Calculated properties

formula  symmetry  system  functional  remark  highest optical phonon frequency at Γ [1/cm]  observed
YBi2O3Cl3  P21/m  -  r2SCAN+D4  without LO-TO splitting  530  -
Au4NF  P-43m  at 5 GPa  GGA-PBEsol  without LO-TO splitting  707  -
chalcopyrite CdGeP2  I-42d, #122  -  PET-OMAD-S (machine-learned potential)  without LO-TO splitting  373  -
platinum silicide Pt2Si3  P-3m1, #164  -  PET-OMAD-S (machine-learned potential)  without LO-TO splitting  332  -
CuO  P42/mmc  +2.4% uniaxial strain along [001]  DFT-LDA  without LO-TO splitting  537  unstrained CuO (monoclinic (tenorite), C2/c): highest zone-centre phonon 625 cm⁻¹ (powder, 300 K, Raman spectroscopy)
AlWMoNi  F-43m  -  GGA-PBEsol  without LO-TO splitting  314  -
cubic BAs  F-43m, #216  biaxially strained by +3% in the (001) plane  GGA-PBEsol  without LO-TO splitting  663  unstrained BAs (zinc blende, F-43m): highest zone-centre phonon 697.7 cm⁻¹ (single crystal, Raman spectroscopy)
potassium lead oxide K2Pb2O3  I2_13, #199  -  r2SCAN+rVV10  without LO-TO splitting  571  -
cubic Li2S  -  -  GGA-PBEsol  without LO-TO splitting  386  highest zone-centre phonon 373 cm⁻¹ (powder, Raman spectroscopy)
LiMgRhSn intermetallic  F-43m, #216  -  DFT-LDA  without LO-TO splitting  377  -
YRh3C  Pm-3m  -  PET-OMAD-S (machine-learned potential)  without LO-TO splitting  365  -
γ''-NbNi3  -  -  PET-OMAD-S (machine-learned potential)  without LO-TO splitting  240  -
NaAlSeS  Cc  -  r2SCAN+rVV10  without LO-TO splitting  442  -
TiAg2In intermetallic  Fm-3m, #225  -  GGA-PBEsol  without LO-TO splitting  181  -
Na2O  Fm-3m  at 5 GPa  PET-OMAD-S (machine-learned potential)  without LO-TO splitting  329  -
K4BeP2  R-3m  -  GGA-PBEsol  without LO-TO splitting  859  -
BeCu2S2  I4/mmm  -  PET-OMat-S (machine-learned potential)  without LO-TO splitting  297  -
silver zinc germanide Ag2ZnGe  F-43m, #216  -  GGA-PBEsol  without LO-TO splitting  132  -
HfNbCSi  P4/mmm  -  PET-OMat-S (machine-learned potential)  without LO-TO splitting  460  -
L12 PdCu3  Pm-3m, #221  (001) in-plane biaxial strain of +1.6%, no out-of-plane cell relaxation  CHGNet 0.3.0 (machine-learned potential)  without LO-TO splitting  184  -
α-Ta2C  P-3m1  -  r²SCAN  without LO-TO splitting  654  -
Li2O  Fm-3m  -  GGA-PBEsol  without LO-TO splitting  535  highest zone-centre phonon 520 cm⁻¹ (antifluorite, powder, Raman spectroscopy)
cubic CdSe  F-43m, #216  P = 1.5 GPa  GGA-PBEsol  without LO-TO splitting  176  CdSe (zincblende, F-43m) at ambient pressure: zone-centre TO phonon 169 cm⁻¹ (300 K)
BGaP2  R3m, #160  -  PET-OMat-S (machine-learned potential)  without LO-TO splitting  709  -